cubic Y2ZnSe4 (No. 227), antisite Y on the Zn sublattice, under the most favorable growth conditions for the defect
functional: r²SCAN+rVV10 with HSE06 band edges
ΔEf(q = +1) with the Fermi energy at the VBM: -0.95 eV
ΔEf(q = 0) with the Fermi energy at the VBM: 0.09 eV

Ba2Ni(BO3)2 (R-3m)
functional: HSE06 hybrid DFT
theoretical smallest direct gap: 5.26 eV

cubic ZrRuOsAl (No. 216)
functional: TM
cell volume per atom: 15.3 Å³ per atom

tetragonal BaInAlTe4 (No. 125)
functional: r²SCAN and r²SCAN+rVV10
frequency of the highest polar LO mode: 328 cm⁻¹

trigonal MgScZrN3 (No. 156), (01-13) slab
functional: r2SCAN meta-GGA
remark: may be polar
γ_surf: 1.75 J m-2

hexagonal ZnO (11-20) on top of tetragonal CuBSe2 (101)
functional: r²SCAN+rVV10
work of separation: 1.04 J m-2
shortest interfacial contact distance: 1.94 angstrom
interface dipole (ID): 0.0230 eV

hexagonal Ho7Rh3 (No. 186)
functional: r2SCAN meta-GGA
elastic constant C11: 106 GPa
elastic constant C12: 57.8 GPa
elastic constant C13: 44.1 GPa
elastic constant C33: 84.1 GPa
elastic constant C44: 19.0 GPa

trigonal Ba3NiNb2O9 (No. 164)
functional: r2SCAN meta-GGA
remark: doubtful
hole effective mass (harmonic mean over directions): 3.845 m0

trigonal InSb4Te7 (No. 164), neutral B at an interstitial site, 36-atom simulation cell
functional: MS0
near-Fermi-level density of states (DOS, window half-width ≈ 0.4 eV): 0.250 states/eV per atom

monoclinic Ca2SiO4 (No. 11)
functional: r2SCAN meta-GGA
enthalpy of formation: -3.29 eV atom⁻¹
measured: Ca2SiO4 (phase not stated): formation enthalpy = -3.336 eV/atom (298 K)

pyrite-type GeN2, +1% biaxial strain parallel to (001)
functional: G0W0+BSE
binding energy of the lowest zero-momentum exciton: 0.278 eV
589 nm refractive index with excitonic contributions included: 2.654

ScInN2 (P-6m2)
functional: r2SCAN meta-GGA
shear modulus: 65 GPa
Young's modulus E: 171 GPa

tetragonal Sc5TiIn2N2 (No. 139)
functional: DFT (PBEsol)
cell volume per atom: 16.7 Å³ per atom

Y4PTeS2 (P2/m)
functional: r2SCAN meta-GGA
visible light transmittance of a 10 nm film: 64 %
spectral width of the hyperbolic regime: 0.35 eV
mean ε2 over 800–2500 nm (interband only, no Drude term): 15

a-HfSrOx (Hf:Sr = 57:43)
functional: r²SCAN+rVV10
remark: a learned potential made the glass; this method failed its lab check; its conductivities tend to be low
κ at 300 K in the Allen-Feldman model: 0.669 W m⁻¹ K⁻¹
α(300 K): 0.302 mm²/s

ullmannite-type BiIrSe, (110) slab, outermost layer a half-occupied layer of Se, subsurface Ir, from the bulk band edges
functional: HSE06 hybrid DFT
surface electron affinity (EA): 3.99 eV

orthorhombic ScAg2 (No. 63)
functional: r2SCAN meta-GGA
imaginary part of the interband dielectric function at 0.5 eV: 71
imaginary part of the interband dielectric function at 0.75 eV: 38
imaginary part of the interband dielectric function at 1 eV: 19
imaginary part of the interband dielectric function at 1.25 eV: 19
imaginary part of the interband dielectric function at 1.5 eV: 15
imaginary part of the interband dielectric function at 2 eV: 9.8

CaMn2O4 (Pbcm)
functional: r²SCAN+U
highest magnetic moment on any atom: 3.30 μB
μ_0M_s: 0.00 T
energetic preference for ferromagnetism over the lowest-lying alternative ordering: -33 meV per magnetic atom
measured: ordered moment = 3.6 μB (orthorhombic, for Mn, 4.2 K)

orthorhombic Ba3Hf2S7 (No. 65)
functional: r²SCAN+rVV10
effective mass of electrons: 0.29 m0

Bi10Te3 (R-3m)
functional: r²SCAN+D4
density: 8.85 g/cm^3
energy relative to competing phases: 9 meV/atom
Fermi-level density of states: 0.06 per eV per atom

orthorhombic C5H10CdN4O4S2 (No. 19), under an applied pressure of 6 GPa
functional: vdW-DF-cx
remark: doubtful
hole effective mass (harmonic mean over directions): 3.386 m0

Sr3Al2O6 (I4/mmm), element: Al
functional: r²SCAN-L
change of ²⁷Al's mean shielding with volume: 0.47 ppm per %
largest aluminum-27 NMR shielding span of any site: 65 ppm

monoclinic AgBr2 (No. 12)
functional: r²SCAN+rVV10
total solar absorptance of an opaque surface: 62 %
visible light transmittance of a 10 nm film: 77 %
spectral width of the hyperbolic regime: 1.08 eV
mean ε2 over 800–2500 nm (interband only, no Drude term): 3.3

Fe5Co6Si (Immm), neutral Fe vacancy (site 2 of 3), 24-atom cell, from the pure elements
functional: DFT (PBEsol)
E_f: 1.52 eV

AlP (P42/mnm)
functional: HSE06 hybrid DFT
theoretical smallest direct gap: 2.58 eV
measured: AlP (F-43m): smallest direct gap = 3.62 eV

Ni3(PO4)2·8H2O (C2/m), at 300 K
functional: r²SCAN+U+rVV10
force from third-order IFCs as % of that from second-order IFCs at classical thermal displacements: 16

monoclinic Sr3Pa2MgP6 (No. 12)
functional: HSE06 hybrid DFT
theoretical smallest direct gap: 1.50 eV
theoretical Eg^SOC: 1.42 eV
theoretical minimum vertical band gap in the presence of SOC: 1.47 eV

zinc-blende MgTe
functional: HSEsol
theoretical energy band gap: 3.25 eV
measured: band gap = 3.67 eV (2 K)

monoclinic Mg6PdAg5 (No. 10)
functional: r2SCAN meta-GGA
unscreened free-electron (Drude) plasma energy: 8.01 eV
smallest principal Drude plasma energy ħω_p: 7.89 eV
lowest plasmon energy ħω_pl: 8.09 eV
−Re(ε)/Im(ε) at a wavelength of 633 nm: 1.0
total solar absorptance of an opaque surface: 18 %
visible light transmittance of a 10 nm film: 28 %

monoclinic PtAu3Sn6 (No. 14)
functional: r2SCAN meta-GGA
ρλ product along the least favorable axis: 24.2 ×10⁻¹⁶ Ω m²

orthorhombic ZrPdSb (No. 62), (001) slab, 15.8 Å slab
functional: r²SCAN+SOC
WF: 3.72 eV

SrMg2 Laves phase
functional: r2SCAN meta-GGA
⟨v_F²⟩^(1/2): 0.50 ×10⁶ m/s
spin-summed density of states at the Fermi energy: 0.61 per eV per atom
total e–ph coupling constant: 0.24
λtr: 0.24
phonon energy at which the cumulative transport electron-phonon coupling reaches half its total: 18 meV
energy below which phonons contribute half of the electrical resistivity at 77 K: 15 meV